DFT results

When trigonal V<sub>2</sub>MoSe<sub>6</sub> (P-3m1) is calculated with r²SCAN+rVV10, the mean atomic volume is 20.5 Å^3/atom.
We ran r2SCAN meta-GGA on monoclinic NaAsS<sub>2</sub> (P2<sub>1</sub>/c) and found that its mean atomic volume is 23.6 Å^3/atom. As measured, NaAsS2 (P21/c) has a volume of 23.00 Å³/atom (diffraction).